AlB2-type LuB2 in P6/mmm by LDA → theoretical band gap 0.00 eV
monoclinic Bi$_2$O$_2$(TeO$_3$) in P2$_1$, #4 by HSE06 → theoretical band gap 2.81 eV; vs measured: Bi2O2(TeO3) (Aem2): band gap 3.21 eV
cubic ordered Ba$_{0.5}$Sr$_{0.5}$ in Pm-3m, #221 by r²SCAN → theoretical band gap 0.00 eV
monoclinic BiHgS$_2$Cl in C2/m, #12 by HSE06 → theoretical band gap 2.51 eV
monoclinic ZnSnO$_3$ (zinc metastannate) in C2/m, #12 by optB86b-vdW+U → theoretical band gap 0.84 eV; vs measured: ZnSnO3 (R-3): band gap 3.7 eV (powder, optical absorption)
rhombohedral Pb$_2$ZnF$_6$ in R-3, #148 by HSE06 → theoretical band gap 5.86 eV
anti-Ruddlesden-Popper Sr$_4$P$_2$O in I4/mmm, #139, (001) plane strained biaxially by +4.5% by r²SCAN → theoretical band gap 1.32 eV
monoclinic CuNbO$_3$ in C2/m, #12 by DD-r2SCANH with spin-orbit coupling → theoretical band gap 2.48 eV; vs measured: band gap 2.0 eV
orthorhombic V$_3$Ru$_2$Ir$_4$Ga$_3$ in Imm2, #44 by r²SCAN → theoretical band gap 0.00 eV
monoclinic Cr$_5$Ga in C2/m, #12 by HSE06 → theoretical band gap 0.39 eV
trigonal Ag$_2$PbS$_2$ in P-3m1, #164 by HSE06 → theoretical band gap 1.10 eV
LaIr2Si2 in I4/mmm by LDA → theoretical band gap 0.00 eV; vs measured: LaIr2Si2 (P4/nmm): band gap 0 eV (a metal, no gap)
trigonal Au$_2$Cu in P-3m1, #164, (0001) plane strained biaxially by -0.75% by PBE → theoretical band gap 0.00 eV
rhombohedral RbLuS$_2$ in R-3m, #166 by G0W0 with spin-orbit coupling → theoretical band gap 3.97 eV; vs measured: RbLuS2 (R-3m): optical gap 4.0 eV (at room temperature, from photoluminescence excitation spectra, on an Eu-doped single crystal)
trigonal GaAl$_2$Sb$_3$ in P3m1, #156 by GW (G₀W₀@PBE) → theoretical band gap 0.90 eV
orthorhombic HgO$_2$ (mercury peroxide) in Pbca, #61 by HSE06 → theoretical band gap 1.80 eV
tetragonal AlBN$_2$ in I-42d, #122 by r²SCAN → theoretical band gap 3.49 eV
cubic CsO$_4$Cl in F-43m, #216, under biaxial strain of +3.6% in the (111) plane, other dimensions fixed by HSE06@PBE → theoretical band gap 7.02 eV
orthorhombic CaTe$_2$Br in Cmcm, #63 by LDA → theoretical band gap 0.00 eV
rhombohedral KInI$_2$ in R-3m, #166 by r²SCAN → theoretical band gap 2.86 eV
trigonal ordered Ge$_{0.875}$Si$_{0.125}$ in P3m1, #156 by PBE0 → theoretical band gap 1.13 eV
monoclinic BaSiP$_2$ in C2/c, #15 by HSE06 → theoretical band gap 1.51 eV
ZnO (zinc oxide), under biaxial strain of -1.5% in the (0001) plane, other dimensions fixed by HSE06@PBE → theoretical band gap 2.64 eV; vs measured: unstrained ZnO (hexagonal, P63mc): band gap 3.35 eV
orthorhombic calcium hydride by r2SCANh → theoretical band gap 4.15 eV